crystal	symmetry	expt.	theory	result
BaV2O5(SeO3)	Pnma	-	r²SCAN shifted to the HSE06 gap	refractive index at 589 nm (along a) 2.20; refractive index at 589 nm (along b) 2.21; refractive index at 589 nm (along c) 2.11
NbVF$_{6}$	P$\bar{1}$	-	r²SCAN+U shifted to the HSE06 gap	refractive index at 589 nm (at 16° from b) 1.66; refractive index at 589 nm (at 55° from c) 1.94; refractive index at 589 nm (at 39° from c) 2.18
Rb$_{2}$SrSn$_{2}$S$_{4}$	C2/m	-	r²SCAN+rVV10 shifted to the HSE06 gap	refractive index at 589 nm (at 28° from a) 2.21; refractive index at 589 nm (at 57° from c) 2.44; refractive index at 589 nm (along b) 4.09
Ag3Bi3SnS8	R-3m	-	r²SCAN shifted to the HSE06 gap	refractive index at 589 nm (across c) 4.40; refractive index at 589 nm (along c) 3.92
Cs3LiIrO4	C2/c	-	r²SCAN shifted to the HSE06 gap	refractive index at 589 nm (at 8° from c) 1.98; refractive index at 589 nm (along b) 1.98; refractive index at 589 nm (nearly perpendicular to the bc plane) 2.14
Cs$_{3}$K$_{2}$PuF$_{9}$	P$\bar{3}$m1	-	r²SCAN shifted to the HSE06 gap	refractive index at 589 nm (across c) 1.45; refractive index at 589 nm (along c) 1.47
LiBrO$_{3}$	P2$_{1}$	-	r²SCAN+rVV10 shifted to the HSE06 gap	refractive index at 589 nm (nearly perpendicular to the ab plane) 1.56; refractive index at 589 nm (along b) 1.77; refractive index at 589 nm (at 9° from a) 1.81
LaTbNBr$_{3}$	C2/m	-	r²SCAN+rVV10 shifted to the HSE06 gap	refractive index at 589 nm (at 18° from a) 2.11; refractive index at 589 nm (along b) 2.13; refractive index at 589 nm (at 47° from c) 2.18
C$_{20}$H$_{24}$Mo$_{2}$N$_{2}$O$_{8}$	P$\bar{1}$	-	r²SCAN+rVV10 shifted to the HSE06 gap	refractive index at 589 nm (at 28° from b) 1.77; refractive index at 589 nm (at 26° from c) 1.89; refractive index at 589 nm (at 57° from a) 2.26
Cs$_{2}$Dy$_{2}$HfS$_{6}$	C2/m	-	r²SCAN+rVV10 shifted to the HSE06 gap	refractive index at 589 nm (perpendicular to the ab plane) 2.22; refractive index at 589 nm (along a) 2.38; refractive index at 589 nm (along b) 2.38
FeI$_{3}$Cl$_{4}$	Imm2	-	r²SCAN+U+rVV10 shifted to the HSE06 gap	refractive index at 589 nm (along a) 1.89; refractive index at 589 nm (along b) 2.64; refractive index at 589 nm (along c) 2.47
GaO	Imm2	-	r²SCAN shifted to the HSE06 gap	refractive index at 589 nm (along a) 2.03; refractive index at 589 nm (along b) 2.18; refractive index at 589 nm (along c) 1.92
spherocobaltite (CoCO$_{3}$)	-	refractive index 1.855 (calcite type, at 589 nm, in the basal plane), refractive index 1.6 (at 589 nm, along c)	r²SCAN+U shifted to the HSE06 gap	refractive index at 589 nm (across c) 1.90; refractive index at 589 nm (along c) 1.67
C$_{24}$H$_{46}$Cl$_{2}$P$_{2}$Pt	P$\bar{1}$	-	r²SCAN+rVV10 shifted to the HSE06 gap	refractive index at 589 nm (at 43° from c) 1.69; refractive index at 589 nm (at 35° from a) 1.73; refractive index at 589 nm (at 35° from b) 1.77
brownmillerite Sr$_{2}$Mn$_{2}$O$_{5}$	Ima2	-	r²SCAN+U shifted to the HSE06 gap	refractive index at 589 nm (along a) 2.36; refractive index at 589 nm (along b) 2.34; refractive index at 589 nm (along c) 2.67
KTl$_{2}$NpF$_{8}$	I$\bar{4}$m2	-	r²SCAN shifted to the HSE06 gap	refractive index at 589 nm (across c) 2.03; refractive index at 589 nm (along c) 2.14
C$_{17}$H$_{17}$ClN$_{2}$O	P$\bar{1}$	-	r²SCAN+rVV10 shifted to the HSE06 gap	refractive index at 589 nm (at 29° from b) 1.64; refractive index at 589 nm (at 33° from a) 1.82; refractive index at 589 nm (at 22° from c) 2.00
Na2CrSnBr6	P1	-	r²SCAN+U+rVV10 shifted to the HSE06 gap	refractive index at 589 nm (at 57° from c) 2.06; refractive index at 589 nm (at 27° from a) 2.08; refractive index at 589 nm (at 35° from c) 2.08
Rb$_{2}$GeCl$_{5}$F	I4mm	-	r²SCAN+rVV10 shifted to the HSE06 gap	refractive index at 589 nm (across c) 1.74; refractive index at 589 nm (along c) 1.71
LiAcOI$_{2}$	P4/nmm	-	r²SCAN+rVV10 shifted to the HSE06 gap	refractive index at 589 nm (across c) 2.11; refractive index at 589 nm (along c) 2.08
Rb$_{2}$NiS$_{2}$	Immm	-	r²SCAN+rVV10 shifted to the HSE06 gap	refractive index at 589 nm (along a) 2.53; refractive index at 589 nm (along b) 2.18; refractive index at 589 nm (along c) 1.96
InCrSn2Cl8	P-1	-	r²SCAN+U+rVV10 shifted to the HSE06 gap	refractive index at 589 nm (at 40° from a) 2.13; refractive index at 589 nm (at 43° from c) 2.19; refractive index at 589 nm (at 47° from c) 2.27
RbNdTeSe	R3m	-	r²SCAN+rVV10 shifted to the HSE06 gap	refractive index at 589 nm (across c) 2.74; refractive index at 589 nm (along c) 2.47
CuTiPSe5	P-1	-	r²SCAN+rVV10 shifted to the HSE06 gap	refractive index at 589 nm (at 17° from a) 3.33; refractive index at 589 nm (at 30° from b) 3.43; refractive index at 589 nm (nearly perpendicular to the ab plane) 3.87
Al$_{2}$BiSb	I$\bar{4}$2d	-	r²SCAN+rVV10 shifted to the HSE06 gap	refractive index at 589 nm (across c) 4.43; refractive index at 589 nm (along c) 4.45
C8H10CdClN5O2S2	P21	-	r²SCAN+rVV10 shifted to the HSE06 gap	refractive index at 589 nm (at 8° from c) 1.84; refractive index at 589 nm (along b) 1.87; refractive index at 589 nm (nearly perpendicular to the bc plane) 2.03
SbH	C2/m	-	r²SCAN shifted to the HSE06 gap + spin-orbit coupling	refractive index at 589 nm (perpendicular to the ab plane) 2.42; refractive index at 589 nm (along b) 4.02; refractive index at 589 nm (along a) 4.05
MnFeSiO$_{4}$	Pnma	refractive index 1.85 (olivine, at 589 nm, greatest principal value), refractive index 1.84 (olivine, at 589 nm, middle principal value)	r²SCAN+U shifted to the HSE06 gap	refractive index at 589 nm (along a) 1.83; refractive index at 589 nm (along b) 1.85; refractive index at 589 nm (along c) 1.86
MnF$_{4}$	C2/c	-	r²SCAN+U+rVV10 shifted to the HSE06 gap	refractive index at 589 nm (at 3° from c) 1.74; refractive index at 589 nm (along b) 1.82; refractive index at 589 nm (nearly perpendicular to the bc plane) 1.84
C$_{10}$H$_{18}$FNO$_{3}$	P2$_{1}$	-	r²SCAN+rVV10 shifted to the HSE06 gap	refractive index at 589 nm (along b) 1.54; refractive index at 589 nm (at 9° from c) 1.57; refractive index at 589 nm (nearly perpendicular to the bc plane) 1.61
Fe$_{3}$B$_{7}$O$_{14}$	Cc	-	r²SCAN+U shifted to the HSE06 gap	refractive index at 589 nm (perpendicular to the ab plane) 1.74; refractive index at 589 nm (along a) 1.83; refractive index at 589 nm (along b) 1.88
LaMoO$_{5}$	P2$_{1}$/c	-	r²SCAN shifted to the HSE06 gap	refractive index at 589 nm (at 10° from a) 1.98; refractive index at 589 nm (along b) 1.99; refractive index at 589 nm (at 15° from c) 2.01